Simulation summary

wolframite-type MgWO4 | G0W0 from HSE06 | least direct gap by G0W0 from HSE06 5.78 eV | excess of the least direct gap over the band gap by G0W0 from HSE06 0.05 eV; vs experimental value: band gap 4.06 eV (wolframite, monoclinic)